Computed values

With r²SCAN+rVV10, we obtain for Ba3Ce2UP6 (barium cerium uranium phosphide) in C2/m, #12 an average Bader volume of Ba of 27.8 Å3, an average Bader volume of Ce of 21.0 Å3, an average Bader volume of U of 20.7 Å3 and an average Bader volume of P of 32.9 Å3. With BLYP, we obtain for the Sr-La-Pt-Zn compound SrLaPt2Zn2 in P-3m1, #164 a heat of formation of -1.0 eV atom⁻¹. With DFT-r2SCAN, we obtain for the Mg-Mn-Pt-Ga compound MgMnPt4Ga2 in C2/m, #12 an EFG V_zz (Mg) of 0.28 ×10²¹ V/m², an EFG asymmetry parameter η at the Mg site of 0.77, a magnitude of C_Q(Mg) of 1.34 MHz, a position of the highest-frequency peak in the magnesium NQR spectrum of 0.369 MHz, an EFG V_zz (Mn) of 0.85 ×10²¹ V/m² and an EFG asymmetry parameter η at the Mn site of 0.25. Calculations on ordered Sr0.8Ca0.2Te in I4/mmm, #139 with r²SCAN + SOC yield a σ/τ at zero doping and T = 900 K of 0.00011 ×10¹⁸ per Ω m s. With DFT-r2SCAN, we obtain for TaV2C2 (tantalum vanadium carbide) in C2/m, #12 a mean atomic volume of 11 Å3/atom. With rSCAN, we obtain for ordered W0.5Mo0.5Ni in Pm, #6 (remark: doubtful) a Fermi velocity averaged over the Fermi surface of 3.297 10⁵ m/s. Calculations on C14H4Br10 in P-1, #2 (under 2 GPa pressure) with rVV10 yield a mean atomic volume of 16 Å3/atom. In the lab, C14H4Br10 (P-1) at ambient pressure shows a volume of 17.65 Å³/atom (273 K, diffraction). Calculations on MnF3 (manganese fluoride) in P-1, #2 with r²SCAN+U yield an average Bader volume of Mn of 7.5 Å3 and an average Bader volume of F of 14.5 Å3. Calculations on the La-Pd-Ag compound La6Pd2Ag in P-31m, #162 with DFT-r2SCAN yield a heat of formation of -0.3 eV atom⁻¹. Calculations on VNi4Ga3 in P4/mmm with DFT-r2SCAN yield an elastic tensor component C11 of 214 GPa, an elastic tensor component C12 of 154 GPa, an elastic tensor component C13 of 172 GPa, an elastic tensor component C33 of 204 GPa, an elastic tensor component C44 of 112 GPa and an elastic tensor component C66 of 101 GPa. With r²SCAN shifted to the HSE06 gap, we obtain for Sr2IrNbO6 (strontium iridium niobium oxide) in Fm-3m, #225 an E_onset (direct absorption, α = 10/μm) of 3.88 eV, an absorption coefficient at 589 nm from direct transitions of 0.00 per μm and a photovoltaic efficiency limit of a 0.5 μm film from direct optical transitions of 0.7 %. Calculations on Cs3Ag2CdBr9 (cesium silver cadmium bromide) in P-3m1, #164 with r²SCAN+rVV10 yield an intraband plasma frequency of 1.65 eV, a root mean square (RMS) electron velocity on the Fermi surface of 3.87 ×10⁵ m/s, a ρ·λ of 75.5 ×10⁻¹⁶ Ω m², a smallest principal plasma frequency of 1.43 eV, a maximum Drude plasma frequency of 1.76 eV and a ρ × λ (best axis) of 67.6 ×10⁻¹⁶ Ω m².